magnesium mercury telluride (Mg₂HgTe₃) (Cc), point defect V_Te, position 4a, x/a = 0.37, y/b = 0.09, z/c = 0.12 by DD-RSH-CAM (remark: further charges may be stable) => transition level ε(2+/0) measured from the VBM 1.30 eV, transition level ε(2+/0) measured down from the CBM 1.26 eV
ScTaSi2O8 (I-4m2), at 300 K by r2SCAN => 50% thermal conductivity accumulation frequency 94 cm-1, 90% thermal conductivity accumulation frequency 255 cm-1
intermetallic HfZn₅ (Cmmm) by r2SCAN => resistivity–mean free path product along the worst axis 13.6 ×10⁻¹⁶ Ω m²
CuAs₃O₈ (C2/m), point defect Hg_Cu, 1 out of 4 by HSE06 (remark: doubtful: it relaxed to a cell whose proportions differ from the given one's by over 8%) => calculated largest spacing between adjacent energy levels near the Fermi level 0.875 eV, calculated highest occupied to lowest unoccupied eigenvalue gap 0.000 eV
Ba4GaSb (Pnma) by r2SCAN => number of electrons in occupied 5s states per Sb atom 1.8, occupied Sb 5s band center relative to the Fermi level -8.96 eV, number of electrons in occupied 5p states per Sb atom 4.9, occupied Sb 5p band center relative to the Fermi level -2.23 eV
Zr3WN6 (Cmc21), (010) surface, ending in 2 N over N by r2SCAN => γ_surf 1.93 J m-2
silver copper tin fluoride (AgCuSnF₆) (P3̄1c) by r2SCAN => net spin magnetic moment including spin–orbit interaction 0.06 μB per formula unit
NaLaTi2O6 (R3) by MS1 (remark: doubtful) => atomic volume 11.6 Å3/atom
CaCoCmO4 (I4mm) by r²SCAN+U => m_e* in the ab plane 0.50 m0
Au3POSe3 (Cm) by SevenNet-0 (machine-learned potential) => enthalpy of formation -0.27 eV per atom
Ag₃(AsO₄)₂ (P1) by r2SCAN => spontaneous magnetization 0.058 T
Li₄SnP₆O₁₈ (P1) by r2SCAN => calculated smallest same-k valence-to-conduction gap with SOC 5.08 eV
intermetallic MgNiRuGa (Pmmm) by r2SCAN => interband part of Im ε(ω) at a photon energy of 3 eV 9.1, interband part of Im ε(ω) at a photon energy of 5 eV 10
ordered In₀.₂Al₀.₈N (R3̄m) by HSE06+BSE => lowest direct exciton binding energy 0.287 eV, refractive index at 589 nm including excitonic effects 2.403
intermetallic RhIr₅Al₆ (Cmmm) by r2SCAN => elastic constant C11 421 GPa, elastic constant C12 143 GPa, elastic constant C13 177 GPa, elastic constant C22 420 GPa, elastic constant C23 177 GPa, elastic constant C33 375 GPa
ScGa/ZnTe(001) metal-semiconductor junction by r²SCAN with HSE06 band edges (remark: this method failed its lab check) => E_c − E_F at the interface 1.04 eV, E_F − E_v at the interface 0.92 eV
C₁₇H₁₉N (P1̄) by r²SCAN+rVV10 shifted to the HSE06 gap => zero-frequency electronic refractive index 1.73, electronic contribution to the dielectric constant 3.00, refractive index n (λ = 589 nm) 1.77, birefringence in the long-wavelength limit 0.185, optical anisotropy Δn (589 nm) 0.204, Abbe's number 30
hafnium germanide (Hf₂Ge) (I4/mcm), point defect Cd_Ge, 1 out of 8 by r²SCAN+rVV10 => density of states within about 0.4 eV of the Fermi energy 0.510 states/eV per atom
zirconium iodide (ZrI₃) (Pmmn) by PBEsol => atomic volume 37.4 Å3/atom [lab value: ZrI3 (P63/mcm): volume 37.78 Å³/atom (diffraction)]
hafnium sulfide (HfS₂) (R3̄m) by r²SCAN+rVV10 shifted to the HSE06 gap => refractive index at 589 nm (E ⊥ c) 3.16, refractive index for 589 nm light polarised parallel to the c-axis 2.63 [lab value: HfS2 (P-3m1): refractive index 2.49]
La₄Sb₂O (I4/mmm) by r²SCAN+rVV10 => mean net atomic charge of La from Bader analysis 1.30 e, mean net atomic charge of Sb from Bader analysis -1.89 e, mean net atomic charge of O from Bader analysis -1.42 e
titanium tin oxide (Ti₂SnO₆) (P3̄1m) by G0W0@r²SCAN, with spin-orbit coupling where it matters, averaged at 300 K, over all directions => average electron effective mass (G0W0) 0.821 m0
RbSrRhF6 (Imma) by r²SCAN with spin–orbit coupling => SO split-off energy 0.15 eV, SOC-induced valence-band spin splitting 0.00 meV, spin-splitting coefficient α_VB 0.00 eV Å, magnitude of the conduction-band spin splitting 0.00 meV, conduction-band spin-splitting coefficient α 0.00 eV Å
K4NaCu3F12 (Im-3m) by r2SCAN => energy above hull (E_hull) 0.0 meV atom⁻¹, atomisation energy per atom 3.85 eV per atom, D_calc 3.73 g/cc